First-principles data

Q: What does r²SCAN give for MgHf4N5 (Immm)?
A: The mean atomic volume is 11.4 Å³ per atom.

Q: What does r²SCAN give for Al1 Cr4 S8 (F-43m)?
A: The mean atomic volume is 18.5 Å³ per atom.

Measurements on TiAu (Pm-3m) find a volume of 17.23 Å³/atom (diffraction).
Q: What does r²SCAN give for B2 TiAu (Pm-3m)?
A: The mean atomic volume is 17.3 Å³ per atom.

Task: estimate the r²SCAN result for Al2 Ca1 Pt7 Sr2 (R-3m).
Answer: mean atomic volume 18.9 Å³ per atom

Task: estimate the rev-vdW-DF2 result for ordered Sr0.5Ca0.5I2 (P2/m) (-2% isotropic strain within the (100) plane).
Answer: mean atomic volume 41.9 Å³ per atom

Q: What does r²SCAN give for Ga1 O6 Tb1 Te1 (P312)?
A: The mean atomic volume is 12.3 Å³ per atom.

Q: What does r2SCAN+rVV10 give for Cs2 Po1 Se1 (Pnma)?
A: The mean atomic volume is 43.5 Å³ per atom.

Q: What does r2SCAN+rVV10 give for RbPrZnS3 (Cmcm)?
A: The mean atomic volume is 27.1 Å³ per atom.

Task: estimate the r²SCAN result for AlBN2 (Pmn21) (-0.5% biaxial strain in the (001) plane).
Answer: mean atomic volume 8.0 Å³ per atom

Q: What does r²SCAN give for Br1 Lu3 O4 (P4/mmm)?
A: The mean atomic volume is 16.2 Å³ per atom.

Measurements on Ba1 Na1 P1 (P-62m) find a volume of 28.37 Å³/atom (diffraction).
Q: What does BLYP give for Ba1 Na1 P1 (F-43m)?
A: The mean atomic volume is 34.7 Å³ per atom.

Task: estimate the r2SCAN+rVV10 result for Cl5 K1 Na1 Y1 (C2/c).
Answer: mean atomic volume 29.7 Å³ per atom